## CrPt₇ (space group I4/mmm, no. 139), under uniaxial strain of -1.5% in the [001] direction
r2SCAN results
cell length a: 3.941 Å
c lattice constant: 15.48 Å
density: 19.58 g/cm^3
average nearest-neighbor distance: 2.734 Å
distance from chromium to the closest atom in its first coordination shell: 2.719 Å
d_max from Cr to its first coordination shell: 2.787 Å

## K2Ag2GeSe4 (space group Fddd)
r2SCAN results
cell length a: 6.639 Å
b lattice parameter: 13.88 Å
c lattice constant: 21.88 Å
measured: a = 6.613, b = 13.776, c = 21.822 Å (on the paper's own axes)

## orthorhombic NiGe (space group Pnma, no. 62)
r2SCAN results
cell length a: 5.320 Å
b lattice parameter: 3.440 Å
c lattice constant: 5.809 Å
density: 8.204 g/cm^3
average nearest-neighbor distance: 2.324 Å
d_min(Ni–any atom): 2.324 Å
measured: a = 5.4, b = 3.45, c = 5.85 Å (powder, X-ray diffraction, on the paper's own axes)

## α-N (space group Pa-3), at 4 GPa
HSE06+D3 results
cell length a: 4.952 Å
density: 1.532 g/cm^3
average nearest-neighbor distance: 1.100 Å
distance from nitrogen to the closest atom in its first coordination shell: 1.100 Å
d_max from N to its first coordination shell: 1.100 Å
ΔV/V0: -28.80 %
measured: N (α, Pa-3) at ambient pressure: a = 5.661 Å (below -237.6 C); N2 (solid, Pa-3) at ambient pressure: density 1.026 g/cm³ (solid at low temperature)

## KBiSe2 (space group R-3m)
PBE+D3 results
cell length a: 4.249 Å
c lattice constant: 22.893 Å
measured: a = 4.264, c = 23.029 Å (298 K, synchrotron powder diffraction)

## BaAlBO₃F₂ (space group P6₃/m, no. 176)
r2SCAN results
cell length a: 4.886 Å
c lattice constant: 9.375 Å
density: 4.473 g/cm^3
average nearest-neighbor distance: 1.728 Å
measured: a = 4.882, c = 9.398 Å (diffraction)

## wurtzite-stannite Ag₂HgSnSe₄, Au_Hg defect, substituted fraction x = 1/4
r2SCAN results
cell length a: 8.354 Å
b lattice parameter: 7.505 Å
c lattice constant: 7.095 Å
mean distance between the dopant and its 4 nearest neighbours: 2.644 Å
volume change per atom: -1.357 %

## Na3Sn2ClF6 (space group R-3c)
optB86b-vdW results
cell length a: 5.732 Å
c lattice constant: 43.014 Å
measured: a = 5.741, c = 43.503 Å (296 K, X-ray diffraction)

## ScCu₈Sn₃ (space group P3m1, no. 156)
r2SCAN results
cell length a: 4.995 Å
c lattice constant: 8.308 Å

## InGa₆As₅Sb₂ (space group Imm2, no. 44)
r2SCAN results
cell length a: 4.143 Å
b lattice parameter: 4.151 Å
c lattice constant: 41.04 Å
density: 5.417 g/cm^3
average nearest-neighbor distance: 2.521 Å
distance from gallium to the closest atom in its first coordination shell: 2.481 Å

## zinc-blende GaP (space group F-43m)
BLYP results
cell length a: 5.597 Å
measured: a = 5.448 Å (zincblende, X-ray powder diffraction)

## α-Mn₃O₄
revPBE+D3 results
remark: D3 may have made this false
cell length a: 5.736 Å
c lattice constant: 9.476 Å
measured: a = 5.763, c = 9.456 Å (diffraction)

## Pb₃CdSSe₃ (space group P4mm, no. 99), +0.5% (001) biaxial strain
r2SCAN results
cell length a: 4.289 Å
c lattice constant: 12.00 Å
density: 7.542 g/cm^3
average nearest-neighbor distance: 2.883 Å
distance from cadmium to the closest atom in its first coordination shell: 2.716 Å
d_max from Cd to its first coordination shell: 3.034 Å

## B2 LuIr
optB88-vdW results
cell length a: 3.352 Å
measured: a = 3.33 Å (CsCl type)

## C54 TiSi2 (space group Fddd), In substituting for Ti, 1 in 12
r2SCAN results
cell length a: 4.780 Å
b lattice parameter: 8.318 Å
c lattice constant: 8.615 Å
mean distance between the dopant and its 10 nearest neighbours: 2.852 Å
volume change per atom: 2.274 %

## Si₂GeSn (space group Pmm2, no. 25), +1.5% (001) biaxial strain
r2SCAN results
cell length a: 4.121 Å
b lattice parameter: 4.142 Å
c lattice constant: 5.734 Å
density: 4.199 g/cm^3
average nearest-neighbor distance: 2.469 Å
distance from germanium to the closest atom in its first coordination shell: 2.455 Å